[r2SCAN and r2SCAN+rVV10] BaSn3S4 (Pm): static k value = 24.3
[r²SCAN] calcium selenide (P6_3/mmc): static k value = 7.5; vs experiment: CaSe (Fm-3m): static permittivity 7.8
[r2SCAN and HSE06] La3Re2O10 (C2/m): static k value = 24.4
[r²SCAN] Mg2Ti3O8 (C2/m): static k value = 39.2
[r²SCAN] V2O3(SeO4)2 (C2/c): static k value = 12.8
[PBEsol] MgZnCdO3 (P1) (remark: doubtful): static k value = 9.3
[r2SCAN+D3, with HSE06's ε∞] T′-neodymium cuprate (I4/mmm): static k value = 15.7; vs experiment: static permittivity 19.3 (single crystal, in the basal plane, 300 K, infrared reflectance)
[r2SCAN and r2SCAN+rVV10] osmium trioxide difluoride (P2_1/c): static k value = 6.6